{"compound": "Ti2W3Ru3", "space_group": "P4/mmm", "method": "DFT-r2SCAN", "volume [Å³/atom]": 15}
{"compound": "B3 beryllium telluride", "method": "DFT-r2SCAN", "volume [Å³/atom]": 23}
{"compound": "SrCu₂Sn₂", "space_group": "#139", "method": "DFT-r2SCAN", "volume [Å³/atom]": 22}
{"compound": "GdSiCl", "space_group": "#164", "method": "r2SCAN+rVV10", "volume [Å³/atom]": 23}
{"compound": "alpha-zirconium", "space_group": "#194", "method": "DFT-PBE", "volume [Å³/atom]": 23, "experiment": "volume 23.28 Å³/atom (diffraction)"}
{"compound": "TiSi₃C₄", "space_group": "#115", "system": "-1% biaxial strain in the (001) plane", "method": "DFT-r2SCAN", "volume [Å³/atom]": 11}
{"compound": "PtRh", "space_group": "#141", "method": "DFT-r2SCAN", "volume [Å³/atom]": 15}
{"compound": "rock-salt BaS", "space_group": "Fm-3m", "system": "+1% biaxial strain in the (001) plane", "method": "DFT-PBEsol", "volume [Å³/atom]": 32, "experiment": "unstrained BaS (Fm-3m): volume 32.58 Å³/atom (diffraction)"}